Compound  Space group  System  Theory  Remark  Result  lab value
half-Heusler CoHfSb  F-43m  -  r2SCAN  -  density 10.89 g/cm³; decomposition energy (negative if stable) -258 meV atom⁻¹; E_coh per atom 5.24 eV/atom  -
TbPS  Pnma  -  r2SCAN  -  mean Bader atomic volume of terbium 15.5 Å³; mean Bader atomic volume of phosphorus 20.8 Å³; mean Bader atomic volume of sulfur 24.1 Å³  -
CdMg3Te4  P-4m2  Cd_Te center  DD-RSH-CAM  -  double donor level (2+/+) above E_v 1.81 eV; double donor level (2+/+) below E_c 1.59 eV; donor level (+/0) above E_v 1.86 eV; donor level (+/0) below E_c 1.54 eV; acceptor level (0/−) above E_v 2.68 eV; acceptor level (0/−) below E_c 0.72 eV  -
C10H12O3  P-1  -  r2SCAN+rVV10  -  ΔH_f -0.31 eV/atom  -
TlBa2FeO5  Cmc21  -  r2SCAN+U  -  net magnetization 0.00 μB per atom  -
NbInF3  Pm-3m  -  r2SCAN  doubtful: a missing or small moment may come from starting with too little spin, or none  electronic DOS in a window of about ±0.4 eV centered on the Fermi energy 1.125 states/eV per atom  -
ZrSrCl6  R-3  -  r2SCAN+rVV10  -  ⟨q_Bader⟩(Sr) 1.66 e; ⟨q_Bader⟩(Zr) 2.47 e; ⟨q_Bader⟩(Cl) -0.69 e  -
MoAl5  P-62m  -  r2SCAN+rVV10  -  mean atomic volume 15.2 Å³/atom  MoAl5 (R-3c): volume = 15.47 Å³/atom (diffraction)